Computed values

compound, space group, case, functional, remark, result, expt.
GdCu(SeO3)2Cl, P-1, -, DFT (r2SCAN), -, volume per atom 15.4 Å³/atom, volume 15.25 Å³/atom (diffraction)
Rb2PO3F, Pnma, -, DFT (r2SCAN), -, electron Fröhlich parameter αe 4.33; electron polaron binding energy 145 meV; e⁻ polaron eff. mass 1.4 mₑ; Fröhlich α (holes) 14.0; ⟨ħω_LO⟩ 32 meV, -
TaTi5Co2, P-4m2, -, DFT (r2SCAN), -, formation energy from the elements -0.07 eV/atom, -
Li2AgTcCl8, C2/m, -, hybrid DFT (HSE06), -, computed band gap 1.36 eV, -
Ba2Ga2O5, Imma, -, DFT (r2SCAN), -, Ga–O nearest-neighbor distance 1.83 Å; Ba–O nearest-neighbor distance 2.61 Å, -
hexagonal perovskite NaBa3Ru2O9, -, -, DFT (r2SCAN), -, volume per atom 14.4 Å³/atom, "volume 14.40 Å³/atom (293 K, diffraction)"
Ge(100) covered by CaSe(100), -, -, r2SCAN+rVV10, -, minimum atom–atom distance between film and substrate 2.68 Å; interface dipole -1.58 eV, -
Cd2SnSiP4, I-4, -, "PBEsol, with the gap widened to HSE06's", -, ε∞ (scissor-corrected to the HSE06 gap) 9.7; total (electronic + ionic) dielectric constant with the gap shifted to that of HSE06 12.5, -
YBiO2I2, P4mm, "neutral vacancy on the iodine sublattice (VI) (next to 1 Bi, 8 I, 4 O and 4 Y), pure-element reservoirs, 24-atom supercell", DFT (r2SCAN), doubtful: it includes the strain energy of another functional's geometry, formation enthalpy 3.62 eV, -
VPd2/Ge(111) stack, -, -, DFT (r2SCAN), -, interface energy E_int 0.10 J m-2, -
RbNa2LiF4, Cmcm, -, DFT (r2SCAN), -, electron effective mass m* 0.57 mₑ, -
Si2CN4(100) covered by cubic ZrO2(110), -, -, r2SCAN+rVV10, -, separation work 2.10 J m-2; minimum atom–atom distance between film and substrate 1.64 Å; interface dipole -2.51 eV, -
2H-WS2, -, -, r2SCAN + SOC, "The undoped crystal's own electrons and holes change the coefficient by 10 μV/K or more up to 10¹⁸ per cm³ at 900 K, and the second set's often at heavier doping and lower temperature too. Those values hang on the gap, and on giving electrons and holes the same relaxation time. r2SCAN usually makes a gap too narrow. HSE06 gives these bands a gap of 1.51 eV", undoped a-axis Seebeck coefficient at 600 K -107 uV/K; undoped a-axis Seebeck coefficient at 900 K -97 uV/K, -
ScNi2Cu, P4/mmm, -, DFT (r2SCAN), -, ε1 at 633 nm -3.2; imaginary dielectric function ε2(633 nm) 34, -
Ga2Al2N3As, Cm, -, hybrid DFT (HSE06), -, formation energy from the elements -0.52 eV/atom, -
Cs2NiGeBr6, Fm-3m, -, r2SCAN+U+rVV10, -, distance to the convex hull 40 meV atom⁻¹; theoretical density 4.77 g/cm3, -
Ca4PdPt3, P4/mmm, -, DFT (r2SCAN), -, "intraband plasma frequency 3.00 eV; root-mean-square Fermi velocity 5.76 ×10⁵ m/s; product of electrical resistivity ρ and carrier mean free path λ 34.5 ×10⁻¹⁶ Ω m²; ħω_p,min 2.64 eV; Drude plasma energy (maximum over directions) 3.16 eV; resistivity × MFP along the best axis 31.5 ×10⁻¹⁶ Ω m²", -
Hf4FeZn3, P4/mmm, "neutral Hf vacancy (14-fold site), 32-atom cell", DFT (PBEsol), -, electronic DOS in a window of about ±0.4 eV centered on the Fermi energy 0.669 states/eV per atom; near-EF spin polarization 4.02 %; largest local magnetic moment (spin contribution) 0.509 Bohr magnetons, -
KLiHfO3, Cmcm, -, hybrid DFT (HSE06), -, computed Eg (direct) 6.17 eV; computed band-gap energy (incl. SOC) 5.80 eV; computed min. direct gap (incl. SOC) 6.15 eV, -
In2S3, Imm2, -, r2SCAN+rVV10, -, computed band gap 1.19 eV, "In2S3 (I41/amd): band gap 2.12 eV (powder, optical characterisation)"
Ni2SnSb, P-6m2, -, DFT (PBEsol), -, lowest ω_opt(Γ) (< 0 if imaginary) 139.5 1/cm; phonon-limited basal-plane resistivity at 300 K 6.168 micro-ohm cm; c-axis ρe-ph at 300 K 14.39 micro-ohm cm; electron-phonon coupling parameter 0.253; mean free path of electrons at 300 K 13.52 nm, -
Fe2RhPt, Cmmm, -, DFT (r2SCAN), -, bulk modulus B 215 GPa, -
K2AgSbCl6, P-1, -, r2SCAN+rVV10, -, electron effective mass m* 0.55 mₑ, -
Pm-3m YbHg(100) on Pbcn Rh2O3(100), -, -, r2SCAN+rVV10, this method failed a lab check: work of separation, separation work 4.59 J m-2, -